## Mg6In5Bi [Cmmm]
r²SCAN results
spectral extent of optical hyperbolicity: 0.00 eV
interband ε_2 averaged over 800–2500 nm: 42

## CaAgP [P-62m], V(P) defect, Wyckoff 1a (0, 0, 0), at the chemical potential limit that most favors the defect
r²SCAN with HSE06 band edges results
formation energy with the Fermi level at midgap: 1.27 eV

## lithium bitartrate [P21]
r²SCAN+rVV10 and r²SCAN results
wavenumber of the most intense infrared band: 2837 cm-1
intensity of the strongest infrared line: 3056 km/mol
summed IR intensity ΣI_IR: 11376 km/mol
highest polar longitudinal optical phonon frequency: 3463 cm-1

## hafnium(IV) telluride [R-3m]
r²SCAN+rVV10 results
dip position in the reflection spectrum: 440 nm
reflectance at the dip minimum: 20 %

## In7GaBi4 [C2/m]
r²SCAN+rVV10 results
zz component of the Ga electric-field-gradient tensor in its principal axis system: 17.0 ×10²¹ V/m²
Ga-site field-gradient asymmetry parameter: 0.09
Ga quadrupolar coupling magnitude: 70.5 MHz
Ga NQR frequency ν_NQR (highest line): 35.3 MHz

## zinc-blende GeSi [F-43m], W(i) defect
r²SCAN with HSE06 band edges results
ZPL (e⁻ capture at q = +1): 0.73 eV
lattice relaxation energy for electron capture by the +1 charge state: 0.10 eV
mean phonon energy of the q → q − 1 electron-capture transition with q = +1: 31 meV
lower-bound Huang-Rhys factor for capture of an electron by the defect with charge +1: 3.1
configuration-coordinate crossing-point barrier for electron capture by the +1 charge state: 1.04 eV
emission peak energy for radiative electron capture in charge state +1: 0.63 eV

## TiZrSSe3 [P3m1]
BEEF-vdW results
density of states within about 0.2 eV of the Fermi energy: 0.159 states/eV per atom

## Zr63Ti27Al10 glass
r²SCAN results
remark: a learned potential made the glass
mass density (ρ): 5.789 g/cm^3
energy of formation ΔE_f: 0.027 eV/atom

## TmNi4As2 [P42/mnm]
r²SCAN results
remark: metallic, and in good metals electrons carry most of the heat
Pugh's ductility index (B/G): 2.39
compressional wave velocity: 5.17 km/s
transverse speed of sound: 2.68 km/s
Debye-averaged speed of sound: 3.00 km/s
T_Debye: 374 K
amorphous limit of the lattice thermal conductivity: 1.0 W/(m K)

## Ir5ZnAl4 [P4/mmm]
r²SCAN results
zz component of the Zn electric-field-gradient tensor in its principal axis system: 0.37 ×10²¹ V/m²
Zn-site field-gradient asymmetry parameter: 0.00
Zn quadrupolar coupling magnitude: 1.08 MHz
Zn NQR frequency ν_NQR (highest line): 0.323 MHz

## MgH4S2I2 [Cmm2]
r²SCAN+rVV10 results
mean Mg on-site force constant: 70 N/m
mean H on-site force constant: 144 N/m
mean S on-site force constant: 312 N/m
mean I on-site force constant: 46 N/m

## MgScAlTe4 [I-4]
HSE results
calculated minimum direct band gap: 2.515 eV
orientationally averaged effective hole mass (harmonic average): 0.933 m₀

## CuMnScSe3 [P21/m]
r²SCAN results
V/N: 20.1 Å³/atom

## FeAs2 [Pnnm]
r²SCAN results
maximum distance from Fe to its first-shell neighbors: 2.361 Å

## ZrFe [Pm-3m]
r²SCAN results
volume dependence of the magnetic moment, ∂ln m/∂ln V: 3.38
bulk modulus B: 123 GPa

## TlCuScCl6 [C2]
r²SCAN+U+rVV10 results
mean Bader effective charge Q_B of Tl: 0.80 e
mean Bader effective charge Q_B of Cu: 1.03 e
mean Bader effective charge Q_B of Sc: 2.01 e
mean Bader effective charge Q_B of Cl: -0.64 e

## RbK2OCl [P4/mbm]
HSE results
V/N: 28.6 Å³/atom

## disilicon hexabromide [C2/m]
r²SCAN+rVV10 results
VB1–VB2 splitting: 0.15 eV

## cubic TmAu(110) on rhombohedral Pt3Te4(0001)
r²SCAN+rVV10 results
work of separation W_sep: 1.74 J/m^2
shortest interatomic distance across the interface: 2.79 Å
contact potential difference Φ(TmAu) − Φ(Pt3Te4): -1.14 eV

## Pb5S2Br6 [C2/m]
r²SCAN+rVV10 results
shear elastic modulus: 12 GPa
elastic modulus: 31 GPa

## 2D heterostructure LaOBr/MoxW1−xTe2 (x = 0.75)
r²SCAN+rVV10 with HSE06 band edges results
E_c(LaOBr) - E_c(Mo0.75W0.25Te2): 1.28 eV

## SrAuSn [C2/m]
r²SCAN results
density of states at the Fermi energy: 0.39 per eV per atom

## orthorhombic silver aluminium oxide, biaxial ε_∥ = -1.2%, (001) plane
r²SCAN results
remark: without LO-TO splitting
highest Γ-point phonon frequency: 876 cm-1
observed: unstrained AgAlO2 (3-layer polytype, R-3m): highest zone-centre phonon = 711 cm⁻¹ (powder, Raman)

## NaLiCdI4 [P2/m]
DD-RSH-CAM results
calculated E_g: 4.38 eV